Computed values

We ran r2SCAN meta-GGA on Ba3Ga4O9 (space group P-1) and found that its high-frequency dielectric constant is 3.23, its lattice contribution to the permittivity ε_latt is 6.97, its refractive index is 1.80, its refractive index anisotropy (Δn) is 0.018, its reflectivity below the band gap is 0.081 and its optical polarizability is 27.3 Å³ per formula unit.

We ran HSE06 hybrid DFT on MgZn2S3 (space group No. 36) and found that its high-frequency dielectric constant is 4.59, its refractive index is 2.14, its refractive index anisotropy (Δn) is 0.023, its reflectivity below the band gap is 0.132 and its optical polarizability is 16.1 Å³ per formula unit.

We ran r2SCAN meta-GGA on rocksalt RbF and found that its high-frequency dielectric constant is 2.04, its lattice contribution to the permittivity ε_latt is 4.06, its refractive index is 1.43, its refractive index anisotropy (Δn) is 0.000, its reflectivity below the band gap is 0.031 and its optical polarizability is 2.75 Å³ per formula unit. In experiments on it, the electronic permittivity is 1.93 (293 K) and the refractive index is 1.398 (NaCl type, at 589 nm, 291 K).

We ran r2SCAN and HSE06 on Mg2GaCr3S8 (space group R-3m) and found that its high-frequency dielectric constant is 6.44, its lattice contribution to the permittivity ε_latt is 4.09, its refractive index is 2.54, its refractive index anisotropy (Δn) is 0.072, its reflectivity below the band gap is 0.189 and its optical polarizability is 40.9 Å³ per formula unit.

We ran r2SCAN meta-GGA on KPbVO4 (space group Pnma) (remark: has imaginary modes) and found that its high-frequency dielectric constant is 4.08, its refractive index is 2.02, its refractive index anisotropy (Δn) is 0.091, its reflectivity below the band gap is 0.114, its optical polarizability is 13.6 Å³ per formula unit and its highest polar LO phonon frequency is 918 1/cm.

We ran r2SCAN+U and HSE06 on Mg2SnVO6 (space group No. 1) and found that its high-frequency dielectric constant is 4.25, its lattice contribution to the permittivity ε_latt is 12.4, its refractive index is 2.06, its refractive index anisotropy (Δn) is 0.054, its reflectivity below the band gap is 0.120 and its optical polarizability is 13.0 Å³ per formula unit.

We ran HSE06 hybrid DFT on BeTe (space group No. 216) and found that its high-frequency dielectric constant is 6.78, its refractive index is 2.60, its refractive index anisotropy (Δn) is 0.000, its reflectivity below the band gap is 0.198 and its optical polarizability is 7.12 Å³ per formula unit. As measured, it has an electronic permittivity of 7 (zinc blende, 298 K, infrared reflection) and a refractive index of 2.65 (at 589 nm).

We ran r2SCAN meta-GGA on Er2(C2O4)(HPO3)2·4H2O (space group No. 2) and found that its high-frequency dielectric constant is 2.61, its lattice contribution to the permittivity ε_latt is 3.49, its refractive index is 1.61, its refractive index anisotropy (Δn) is 0.087, its reflectivity below the band gap is 0.055 and its optical polarizability is 25.3 Å³ per formula unit.

We ran r2SCAN meta-GGA on KNaLaTaO5 (space group No. 129) and found that its high-frequency dielectric constant is 3.29, its lattice contribution to the permittivity ε_latt is 9.70, its refractive index is 1.81, its refractive index anisotropy (Δn) is 0.060, its reflectivity below the band gap is 0.084 and its optical polarizability is 14.4 Å³ per formula unit.

When ZnTaO3F (space group P-1) is calculated with HSE06 hybrid DFT, the high-frequency dielectric constant is 3.42, the refractive index is 1.85, the refractive index anisotropy (Δn) is 0.133, the reflectivity below the band gap is 0.089 and the optical polarizability is 8.15 Å³ per formula unit.

When CoInF6 (space group No. 2) is calculated with r2SCAN+U and HSE06, the high-frequency dielectric constant is 2.48, the lattice contribution to the permittivity ε_latt is 4.56, the refractive index is 1.57, the refractive index anisotropy (Δn) is 0.037, the reflectivity below the band gap is 0.050 and the optical polarizability is 8.23 Å³ per formula unit.

When BaHo2ZnO5 (space group No. 62) is calculated with r2SCAN meta-GGA, the high-frequency dielectric constant is 4.21, the lattice contribution to the permittivity ε_latt is 14.4, the refractive index is 2.05, the refractive index anisotropy (Δn) is 0.020, the reflectivity below the band gap is 0.119 and the optical polarizability is 15.1 Å³ per formula unit.